Sr$_3$Al$_5$P [Pmmn, No. 59] by r2SCAN → magnetic moment 0.0 μB/atom
VMnNi2 [P4/mmm] by r2SCAN → saturation magnetization 0.46 T, degree of spin polarisation at the Fermi energy -84 %
RbGaH$_2$ [Pnma, No. 62] by r2SCAN → elastic modulus c$_{11}$ 26.7 GPa, elastic modulus c$_{12}$ 8.1 GPa, elastic modulus c$_{13}$ 12.2 GPa, elastic modulus c$_{22}$ 65.9 GPa, elastic modulus c$_{23}$ 10.8 GPa, elastic modulus c$_{33}$ 20.7 GPa
KCrGeSe3 [P21/m] by r2SCAN+rVV10 → volume 25 Å³/atom
Hf$_2$TiGeO$_8$ [P2, No. 3], neutral Ge$_{\mathrm{Hf}}$ center (site 2 of 2), supercell of 36 atoms by HSE06 → computed maximum bandgap in the neighbourhood of the Fermi energy 4.679 eV, computed E$_{LUMO}$ − E$_{HOMO}$ 4.679 eV
In$_2$AlAs$_3$ [I$\bar{4}$m2, No. 119], As$_{\mathrm{Al}}$ center by r2SCAN+rVV10 with HSE06 band edges → ZPL of the conduction-band-to-defect transition (initial charge state +1) 0.60 eV, lattice reorganization energy λ (e⁻ capture, initial q = +1) 0.18 eV, average phonon energy for electron capture in charge state +1 27 meV, Huang–Rhys factor S (lower bound, electron capture, q = +1) 6.6, classical activation energy for non-radiative electron capture by a centre of charge +1 0.25 eV, luminescence peak if a centre of charge +1 captures an electron radiatively 0.42 eV
CsRb$_3$Cd$_4$O$_2$S$_4$ [P1, No. 1] by GW (G0W0 from r2SCAN) → computed min. direct gap 2.829 eV
MgS [R3m], at 300 K by r2SCAN → frequency at which the normalised accumulated lattice thermal conductivity for 100 nm crystallites reaches 50% 117 1/cm, frequency at which the normalised accumulated lattice thermal conductivity for 100 nm crystallites reaches 90% 211 1/cm
Co$_2$(OH)$_3$Cl [C2/m, No. 12] by r2SCAN+U → averaged Co self-IFC 174 N/m, averaged O self-IFC 400 N/m, averaged H self-IFC 280 N/m, averaged Cl self-IFC 60 N/m
KNaCuBr3 [P21/m] by r2SCAN+rVV10 → abs(C$_Q$) for Na 0.415 MHz, maximum sodium nuclear quadrupole resonance (NQR) frequency 0.211 MHz, EFG tensor eigenvalue V$_{zz}$ for Cu -1.96 ×10²¹ V/m², EFG asymmetry parameter η at the Cu site 0.36, abs(C$_Q$) for Cu 10.4 MHz, maximum copper nuclear quadrupole resonance (NQR) frequency 5.32 MHz
amorphous Zr$_2$Al$_2$O$_7$, Cu$_{\mathrm{i}}$ center, arithmetic mean over sites by HSE06 (remark: this method failed its lab check; a learned potential made the glass) → trap level E$_t$ − E$_v$ (3+/2+) 0.47 eV, trap depth E$_c$ − E$_t$ (3+/2+) 4.81 eV, trap level E$_t$ − E$_v$ (2+/+) 2.16 eV, trap depth E$_c$ − E$_t$ (2+/+) 3.11 eV, trap level E$_t$ − E$_v$ (0/-) 4.10 eV, trap depth E$_c$ − E$_t$ (0/-) 1.18 eV
Lu$_2$SSe$_2$ [Immm, No. 71] by HSE12 → computed min. direct gap 2.590 eV
Ti$_3$RhIr$_2$ [Cmmm, No. 65] by r2SCAN → EFG tensor eigenvalue V$_{zz}$ for Rh 5.21 ×10²¹ V/m², EFG asymmetry parameter η at the Rh site 0.01
Ag4S2F3 [C2/c] by r2SCAN → elastic modulus c$_{44}$ 3.3 GPa, elastic modulus c$_{55}$ 12.0 GPa, elastic modulus c$_{66}$ 9.9 GPa, elastic modulus c$_{15}$ -3.2 GPa, elastic modulus c$_{25}$ -3.1 GPa, elastic modulus c$_{35}$ -4.2 GPa
olivine LiNiPO$_4$ by BEEF-vdW → m$_{spin}$(Ni) 1.59 Bohr magnetons; vs measured: ordered moment = 2.2 μB (for Ni, give or take 0.2, at 5 K, by neutron diffraction, on a single crystal)
Sc$_2$In$_2$AlN$_5$ [R3m, No. 160] by PBEsol → lowest zone-centre optic mode frequency (negative when imaginary) 83.83 1/cm, mean electronic dielectric constant ε$_∞$ 8.580, long-wavelength refractive index n$_∞$ averaged over polarisation directions 2.929, birefringence (n$_e$ − n$_o$) -0.029
Mg2CdV2O8 [P21/c], temperature: 300 by Boltzmann equation in r2SCAN → orientation-averaged phonon thermal conductivity at 300 K from r²SCAN Boltzmann transport calculations 1.29 W m⁻¹ K⁻¹, 300 K lattice thermal conductivity (LTC) in the lowest-κ direction from r2SCAN Boltzmann transport calculations 1.17 W m⁻¹ K⁻¹, lattice thermal conductivity anisotropy ratio κ$_{max}$/κ$_{min}$ at 300 K (BTE, r2SCAN) 1.32, mean phonon Γ/ω at 300 K (r2SCAN BTE) 6.02 %, wave-like tunneling fraction of the lattice thermal conductivity at 300 K from the Boltzmann transport equation with r2SCAN 64.12 %
Ba(110)/MoC(10$\bar{1}$1) by r2SCAN+rVV10 → work of separation (WoS) 1.78 J m⁻², min(W$_{sep}$, 2γ_metal) 0.80 J m⁻², wetting angle θ 0 °, equilibrium interface separation d$_{eq}$ 2.54 angstrom
MnSeF [P3m1] by r2SCAN+rVV10 → formation energy from the elements -1.6 eV per atom
TlSO₃Cl [R3̄m] by HSE06 → computed E$_g$ 5.0 eV
MgAl$_2$SiN$_4$ [I$\bar{4}$2m, No. 121], 300 K by r2SCAN → frequency at which the normalised accumulated lattice thermal conductivity for 100 nm crystallites reaches 50% 231 1/cm, frequency at which the normalised accumulated lattice thermal conductivity for 100 nm crystallites reaches 90% 424 1/cm
(110) Ga$_2$PBi surface [I$\bar{4}$2d, No. 122], d$_{slab}$ = 10.4 Å by r2SCAN → surface ionisation energy 4.8 eV
Hf$_6$CNO [P312, No. 149], -4.5% strain along [1$\bar{1}$00], no Poisson relaxation by r2SCAN → lowest zone-centre optic mode frequency (negative when imaginary) 93.45 1/cm
Sc$_2$TiNi$_2$ [Immm, No. 71] by r2SCAN → real part of the dielectric function at 633 nm -5.7, ε″(633 nm) 17